Simulation summary

r2SCAN+rVV10 predicts that rhombohedral GdBrCl (R3m, no. 160) has a mean atomic volume of 27.8 Å³/atom.
PBEsol predicts that B2 RuAl (Pm-3m, no. 221) (pressurized to 12 GPa) has a mean atomic volume of 12.5 Å³/atom. In experiments on RuAl (Pm-3m) at ambient pressure, the volume is 13.39 Å³/atom (diffraction).
PBEsol predicts that hexagonal RuVN2 (P-6m2, no. 187) has a mean atomic volume of 9.0 Å³/atom.
r2SCAN gives trigonal PbMg2N2 (P-3m1, no. 164) a mean atomic volume of 14.5 Å³/atom.